DFT results

Calculations on Cs2CuAuS4 (Amm2) with r²SCAN yield a magnetization M of 0.00 μB per atom.
Calculations on UAsN (P4/nmm) with r²SCAN yield an exothermicity of the reaction with ice of 1.11 eV per molecule.
With r2SCAN+rVV10, we obtain for LuY3C4Cl4 (Cm) a theoretical density of 4.50 g/cc, an energy relative to competing phases of 37 meV per atom, a crystal binding energy relative to isolated atoms of 6.00 eV atom⁻¹ and a density of states at the Fermi energy of 0.23 per eV per atom.
Calculations on Ho2CrO6 (I41/acd) with r²SCAN yield an atomic volume of 12.3 A^3/atom.
With r²SCAN, we obtain for LiYCoH5 (P4/nmm) a theoretical density of 3.49 g/cc and a crystal binding energy relative to isolated atoms of 3.22 eV atom⁻¹.
With r²SCAN, we obtain for Rb4Pb2Ti3O7 (P-1) a theoretical density of 4.57 g/cc, an energy relative to competing phases of 35 meV per atom and a crystal binding energy relative to isolated atoms of 4.99 eV atom⁻¹.
Calculations on Ti2O3F (P4/mmm) (double counting: following, kelvin: 600) with PBEsol+DMFT at 600 K, paramagnetic yield an energy gap from paramagnetic DMFT of 0.0 eV, a DMFT mass enhancement of 1.2, a DMFT Sommerfeld coefficient C_el/T per formula unit of 3.7 mJ/(mol K²), a largest dynamically screened local magnetic moment along a single axis in the paramagnetic phase (DMFT) of 0.1 Bohr magnetons and a largest equal-time local moment along one axis in DMFT of 1.24 Bohr magnetons.
Calculations on La(CN)3 (Fm-3m) with HSE06 yield a calculated direct gap E_g^dir of 5.75 eV.
Calculations on B4PAsSb2 (I-42m) with LDA yield a directionally averaged hole effective mass (harmonic mean) of 0.238 m0.
With r²SCAN, we obtain for strontium nickelate (I4/mcm) a theoretical density of 5.88 g/cc, an energy relative to competing phases of 202 meV per atom, a crystal binding energy relative to isolated atoms of 4.74 eV atom⁻¹ and a density of states at the Fermi energy of 0.51 per eV per atom.
Calculations on CrHfTaO6 (P312) with PBE yield a theoretical density of 8.13 g/cc, an energy relative to competing phases of 36 meV per atom and a crystal binding energy relative to isolated atoms of 6.93 eV atom⁻¹.
Calculations on gallium antimonide with PBEsol yield an arithmetic mean of the Voigt and Reuss shear moduli of 31.02 GPa, a Young's modulus E in the Hill approximation of 77.52 GPa, a C11 of 80.85 GPa, a C12 of 36.96 GPa, a C44 of 39.11 GPa and a ν_VRH of 0.250. As measured, GaSb (F-43m) has a shear modulus of 34.2 GPa (isotropic average of measured elastic constants), a Young's modulus of 76 GPa (cubic, 298 K), a C11 of 88.49 GPa, a C12 of 40.2 GPa (zincblende, 300 K), a C44 of 43.3 GPa (single crystal, 298 K, adiabatic) and a Poisson's ratio of 0.248 (isotropic average of measured elastic constants).
With r²SCAN, we obtain for LaAu4 (I4/mmm) a theoretical density of 14.16 g/cc, a crystal binding energy relative to isolated atoms of 4.16 eV atom⁻¹ and a density of states at the Fermi energy of 0.30 per eV per atom.
With PBE+U, we obtain for CsFeO2 (Cc) a theoretical density of 4.81 g/cc.
With r²SCAN, we obtain for RbMoO2(AsO4) (Fddd) a r2SCAN-calculated ε_inf of 3.15.
Calculations on CdMnTi2O6 (R-3) (R-3 order with 0% unlike pairs) with RPBE (remark: not the ground state) yield a maximum local spin moment of 4.474 Bohr magnetons and an energy per atom referenced to the R3 atomic arrangement of 0.328 meV per atom.